DFT results

## monoclinic ordered WS₀.₂₅Se₁.₇₅ (space group Cm), 2D sheet, 1 layer
SevenNet-l3i5+D3(BJ) (machine-learned potential) results
cleavage energy: 0.58 J/m²

## rhombohedral CrAt₃ (space group R3̄)
r2SCAN+rVV10 results
density: 7.63 g/cm³
energy above competing phases: -142 meV/atom

## tetragonal Cu₃TaS₄ (copper tantalum sulfide) (space group I4̄2m)
r²SCAN results
elastic constant C33: 108.1 GPa
elastic constant C44: 27.31 GPa
Poisson's ratio (Hill average): 0.376
longitudinal speed of sound in a polycrystal: 4.569 km/s
transverse speed of sound in a polycrystal: 2.036 km/s
elastic Debye temperature: 257.8 K

## NaAlGe (space group P4/nmm)
PBEsol results
density of states within about 0.2 eV of the Fermi level: 0.146 states/eV per atom
Drude plasma energy (mean over directions): 1.899 eV
Drude plasma energy (in the basal plane): 2.305 eV
resistivity times mean free path, ρλ (mean over directions): 65.51 10⁻¹⁶ Ω m²
resistivity times mean free path, ρλ (in the basal plane): 45.83 10⁻¹⁶ Ω m²

## LiCrSe2 (space group R-3m)
r²SCAN results
holes' distance to the next band at their edge: 0.00 eV
electrons' least distance to the next band, among the states near their edge: 0.43 eV
holes' least distance to the next band, among the states near their edge: 0.00 eV

## tetragonal LaPt₂AlGe (space group P4/nmm)
r²SCAN results
volume: 19.5 Å³ per atom

## orthorhombic Cr₅ReB₃ (space group Ima2)
r²SCAN results
volume: 9.7 Å³ per atom

## tetragonal Ge₂Si (space group I4/mmm), 2D sheet, 3 layers
rev-vdW-DF2 results
cleavage energy: 0.79 J/m²

## RbZnPS4 (space group I-4)
r2SCAN+rVV10 results
net magnetic moment: 0.00 μB per atom

## rhombohedral ordered In₀.₅Al₀.₅N (space group R3m)
PBEsol results
density: 5.457 g/cm³
mean distance to the nearest neighbour: 1.973 Å
lattice constant a: 3.302 Å
lattice constant c: 32.83 Å
mean distance from the In site to its 4 nearest neighbours: 2.111 Å

## trigonal LaYO₃ (lanthanum yttriate) (space group P3m1), at 10 GPa
rSCAN results
computed band gap: 4.55 eV

## monoclinic UB₂O₆ (uranyl metaborate) (space group C2/c), (001) facet
r2SCAN+rVV10 results
surface ionization energy: 8.28 eV

## orthorhombic ErVB₄ (space group Cmmm)
PBE results
volume: 9.9 Å³ per atom
expt.: ErVB4 (Pbam): volume = 9.90 Å³/atom (293 K, diffraction)

## TcBr3 (space group R-3c)
r2SCAN+rVV10 results
largest atomic moment: 1.49 μB
magnetisation: 0.00 T
size of the spin polarisation at Fermi level: 0.0 %
lead of parallel spins over the best other order: -44 meV per magnetic atom

## trigonal SbAuPdSn (space group P3m1)
PBE results
density of states within about 0.2 eV of the Fermi level: 0.396 states/eV per atom
mean Fermi velocity: 8.687 10⁵ m/s

## chalcopyrite MgSnP₂
HSE06 with spin-orbit coupling results
computed band gap: 2.13 eV